When chromium nickel fluoride (CrNiF6) (space group R-3) (-3% (0001) biaxial strain, out-of-plane dimension fixed) is calculated with r²SCAN0, the computed Eg is 3.65 eV.

When Pt2Br3F5 (space group P21) is calculated with HSE06, the computed Eg is 2.38 eV.

When KGeO(PO4) (space group Pna21) is calculated with HSE06, the computed Eg is 5.64 eV.

We ran r²SCANh+SOC on Cs2TiBr5I (space group I4mm) (+1% (110) biaxial strain, out-of-plane dimension fixed) and found that its computed Eg is 1.88 eV.

We ran HSE06 on Hg4CdSe5 (space group P3m1) and found that its computed Eg is 0.09 eV.

Experiment gives NbBr5 (phase not stated) a band gap of 2.0 eV. We ran HISS on NbBr5 (space group P-1) (on the r2SCAN+rVV10 structure) and found that its computed Eg is 2.78 eV.

We ran DD-r²SCANH on Ra2AsI (space group R-3m) (-3% [11-20] uniaxial strain) and found that its computed Eg is 2.32 eV.

When WP4O12 (space group C2/c) is calculated with HSE06, the computed Eg is 2.14 eV.

We ran LDA on MoRu2Zn (space group Fm-3m) (at 10 GPa) and found that its computed Eg is 0.00 eV.

We ran HSE06 on MnHCl4 (space group C2/c) and found that its computed Eg is 1.69 eV.

We ran HSE06 on NbTiN (space group P31m) (on the lattice of NbVN) and found that its computed Eg is 0.00 eV.

In the lab, YbO (Fm-3m) shows a band gap of 0.25 eV (film, optical absorption). When ytterbium oxide (YbO) (space group Fm-3m) is calculated with r²SCAN, the computed Eg is 0.00 eV.

When GeSi3C3Sn (space group Pmm2) is calculated with rVV10, the computed Eg is 0.00 eV.

When Ca2Sb2Te5 (space group P-3m1) is calculated with HSE06, the computed Eg is 0.94 eV.

We ran r²SCAN on RhSbS (space group P2_13) and found that its computed Eg is 1.10 eV.

Experimentally, Al7As4Sb3 (alloy, F-43m) has a band gap of 1.64 eV (film, photocurrent spectrum). When Al7As4Sb3 (space group R3) (+1.6% [0001] uniaxial strain) is calculated with LAK, the computed Eg is 1.81 eV.

When unstrained FeSi (P213) is measured, the band gap is 0.04 eV (approximate, correlated semiconductor, low-temperature gap). We ran PBEsol on iron silicide (FeSi) (space group P2_1/c) (-0.8% [100] uniaxial strain) and found that its computed Eg is 0.00 eV.

When the Zr-Pt-Cu compound ZrPt2Cu (space group I4/mmm) is calculated with HSE06, the computed Eg is 0.00 eV.

We ran HSE06 on the In-La-Cd compound In4LaCd (space group P4/mmm) and found that its computed Eg is 0.00 eV.

We ran r²SCAN+U on Ni5Al2O8 (space group C2/m) and found that its computed Eg is 3.02 eV.

When Ba4Zr3O10 (space group I4/mmm) is calculated with HISS, the computed Eg is 5.56 eV.

When platinum tungsten chloride (PtWCl6) (space group P2/m) is calculated with r²SCAN+rVV10, the computed Eg is 0.61 eV.

When rubidium sodium magnesium phosphide (RbNaMg2P2) (space group P4mm) (at the lattice parameters of KNaMg2P2) is calculated with HSE06, the computed Eg is 2.18 eV.

When Sr2Pd12Si7 (space group P-6) is calculated with r²SCAN, the computed Eg is 0.00 eV.

When the Zr-Ni-Cu-Al compound ZrNiCuAl (space group P6_3mc) is calculated with vdW-DF3-opt1, the computed Eg is 0.00 eV.

We ran r²SCAN+D4 on H5NCl2 (space group Imm2) and found that its computed Eg is 6.06 eV.

When BSiSbN4 (space group R3) (at the lattice parameters of BSiPN4) is calculated with r²SCAN (remark: doubtful: two programs disagree under PBEsol), the computed Eg is 3.97 eV.

We ran HSE06 on α-Mg2C3 and found that its computed Eg is 2.46 eV.

When rubidium yttrium silver sulfide (RbY2AgS4) (space group Cmcm) is calculated with r²SCAN+rVV10, the computed Eg is 1.66 eV.

We ran PBEsol on the W-Nb-Mo compound W8NbMo (space group P-1) (biaxially strained by -1.5% in the (001) plane) and found that its computed Eg is 0.00 eV.

When PbFeO(BO3) (space group Pnma) is calculated with r²SCAN0, the computed Eg is 4.81 eV.

When the (11-20) surface of GaB2P2Sb (space group P3m1) (3.6 Å film) is calculated with HSE06, the computed Eg is 1.99 eV.